Compound	Space group	System	Theory	Remark	Result	expt.
delafossite LaCuO2	R-3m	-	revTPSS	without LO-TO splitting	top optical phonon 639 cm-1	highest zone-centre phonon 652 cm⁻¹ (3-layer polytype, powder, Raman)
Pd5Ru	P-62m, #189	+1.5% uniaxial strain along [11-20]	DFT-PBEsol	-	lowest optical phonon at the zone centre (negative if imaginary) 98.90 cm⁻¹	-
monoclinic Li2CO3	-	-	DFT-r2SCAN	-	electron Frohlich coupling 4.83; electron polaron binding 412 meV; hole Frohlich coupling 9.90; mean longitudinal polar phonon 78 meV	-
InHgCuTe3	Cm, #8	-	r2SCAN+rVV10	-	elastic constant (C44) 22.6 GPa; elastic constant (C55) 19.8 GPa; elastic constant (C66) 13.5 GPa; elastic constant (C15) -2.4 GPa; elastic constant (C25) -6.4 GPa; elastic constant (C35) 8.2 GPa	-
Mo3Sc2O12	Pbcn, #60	F substituting for O (F_O), site 8d at 0.17 0.36 0.2	r2SCAN with HSE06 band edges	further charges may be stable	emission width at 300 K (hole capture at charge 0) 0.78 eV	-
La3SbN2	Pmmn, #59	electrons	r2SCAN + spin-orbit coupling	The undoped crystal's own electrons and holes change the coefficient by 10 μV/K or more up to 10¹⁸ per cm³ at 300 K, up to 10¹⁹ at 600 K and up to 10²⁰ at 900 K, and the second set's often at heavier doping and lower temperature too. Those values, of which some even have their sign reversed, hang on the gap, and on giving electrons and holes the same relaxation time. r2SCAN usually makes a gap too narrow. HSE06 gives these bands a gap of 0.25 eV	highest power factor over relaxation time (300 K) 3.1 ×10¹⁰ W/(m K² s); highest power factor over relaxation time (600 K) 8.1 ×10¹⁰ W/(m K² s); highest power factor over relaxation time (900 K) 15 ×10¹⁰ W/(m K² s)	-
Fe2NiO4	Ima2, #46	(031) surface plane	r2SCAN+U	may be polar	surface energy 1.4 J/m2	-
Mo4GdNa5O16	I4_1/a, #88	-	r2SCAN+U	the magnetic order is undecided	net moment 0.3 μB/atom	-
BiLuO3/La0.5Bi0.5In0.5Y0.5O3 interface, pseudomorphic on La0.5Bi0.5In0.5Y0.5O3(001)	-	-	a dielectric-dependent hybrid + spin-orbit coupling	-	hole barrier from the first layer into the second 0.299 eV; theoretical first layer's gap 3.56 eV; theoretical second layer's gap 4.21 eV	-
Ni6PdPt2Co3	Pmm2, #25	-	DFT-PBEsol	-	density of states within about 0.4 eV of the Fermi level 1.353 states/eV per atom; spin polarisation near the Fermi level -65.78 %; largest spin moment on one atom 1.831 μB	-
SnPd3Ca3	Cmcm, #63	-	DFT-r2SCAN	-	volume 23 Å³/atom	-
GaCuZn2Se4	Amm2, #38	-	vdW-DF-C09	-	theoretical band gap 0.0 eV	-
Pt5NiMn4	Pmmm, #47	-	DFT-r2SCAN	-	mean Bader charge (Mn) 0.97 e; mean Bader charge (Ni) 0.37 e; mean Bader charge (Pt) -0.85 e	-
Ga3Lu5O	I4/mcm, #140	-	DFT-r2SCAN	-	bulk modulus 78 GPa	-
UZnF6	C2/m, #12	-	r2SCAN+U	-	electron density of states mass 4.4 m_e; effective density of conduction states at 300 K 2.3e+20 per cm³; distance to the next conduction band of its spin 0.07 eV; distance to the conduction bottom of the other spin 0.77 eV; hole density of states mass 25 m_e; effective density of valence states at 300 K 3.1e+21 per cm³	-
Sn3Zn2Ca2	Cmcm, #63	-	DFT-r2SCAN	-	interband ε2 (0.5 eV) 38; interband ε2 (0.75 eV) 26; interband ε2 (1 eV) 27; interband ε2 (1.25 eV) 25; interband ε2 (1.5 eV) 28; interband ε2 (2 eV) 29	-